1. Zr2MnIr2NiAl2 (space group #115): DFT-PBEsol density of states within about 0.2 eV of the Fermi level 0.522 states/eV per atom
2. CrPt3 (space group I4/mmm): DFT-r2SCAN density of states within about 0.2 eV of the Fermi level 1.314 states/eV per atom, spin polarisation near the Fermi level 43.76 %, largest spin moment on one atom 3.172 μB; vs experiment: CrPt3 (Pm-3m): ordered moment 2.88 μB (for Cr, polarized neutron diffraction)